* Ag6AlF12 (space group #148): HSE06 maximum absolute local magnetic moment on Ag (atomic-sphere integration) 0.33 μ_B, maximum absolute local magnetic moment on F (atomic-sphere integration) 0.15 μ_B
* YFeSi2 (space group #11): r2SCAN C44 82.1 GPa, C55 66.8 GPa, C66 89.1 GPa, C15 -8.8 GPa, C25 19.3 GPa, C35 -24.3 GPa
* Ta2IrB2 (space group #71), 193Ir Mössbauer parameters: r2SCAN Ir Mössbauer isomer shift with respect to iridium metal 0.89 mm/s
* (1 1 0) IrRh3 surface (space group #47), 4.4 Å thick film: r²SCAN+SOC WF 5.3 eV
* AlGaN2 (space group #156), +1.2% uniaxial deformation along [0001]: PBEsol ⟨ε_⊥⟩ -0.226 %
* barium peroxide (001)/barium oxide (100) stack: r²SCAN+rVV10 work of separation W_sep 0.952 J m-2, shortest distance across the interface 2.51 Å, interface dipole 0.907 eV
* 1L-GaSe in contact with Ta2Se: r²SCAN+rVV10 unrelaxed work of separation W_sep 0.291 J m-2, interface distance d 3.375 Å, contact work function 3.758 eV, VL shift on addition of the two-dimensional layer 0.088 eV
* 1T-platinum disulfide: MACE-MPA-0 (a learned potential that was trained on PBE), at its own relaxed structure and not DFT's formation enthalpy -0.3 eV per atom [measured: formation enthalpy = -26 kcal/mol, or -0.376 eV/atom (298 K)]
* LiBe4P3 (space group #166): r2SCAN effective mass of electrons in the (001) plane 0.24 mₑ
* Mg2InSi (space group #11): r2SCAN CIELAB lightness L* 84, a* coordinate in CIELAB color space -3, b* -4, C* (CIELAB color) 5
* L12 TiCo3 (space group Pm-3m), Co 2p core level, reference: CoTe2, in space group 164: r2SCAN XPS binding energy referenced to E_F 778.11 eV, binding energy shift ΔE_B 0.05 eV, initial-state CLS 0.74 eV, screening correction to the initial-state core-level shift -0.69 eV
* Fe6AlGa (space group #59), (2,2) superlattice: PBEsol+DMFT largest long-lived d-shell local moment in the paramagnetic state 2.243 μ_B, largest instantaneous d-shell moment m_inst 2.556 μ_B
* BaMgBiF (space group #129), Ag atom occupying a Mg lattice site, substituted fraction x = 1/8: DD-r²SCANH calculated largest spacing between adjacent energy levels near the Fermi level 1.366 eV, highest spin moment of any atom 0.099 μ_B [measured: undoped BaMgBiF (LaOAgS-type (1111) tetragonal, P4/nmm): band gap = 0.9 eV (powder, diffuse reflectance)]
* Fe2O2(OH) (space group #1): r²SCAN+U+rVV10 cell volume per atom 11 Å³ per atom
* TiTa2Nb2S8 (space group P-6m2), double counting: fixed, bands: pbesol, kelvin: 600: PBEsol+DMFT at 600 K with a fixed double counting percentage of magnetic-ion-derived states at the poorer edge of the DMFT gap E_g, reported as 0 if E_g is zero or set by a wide band 0.00 %
* Y2ScMg (space group #123): r2SCAN shear modulus 23.7 GPa, modulus of elasticity in tension 60.2 GPa, Poisson coefficient 0.27, mass per unit volume 3.59 g/cm³, hydrostatic bulk modulus 43.0 GPa, A^U 4.0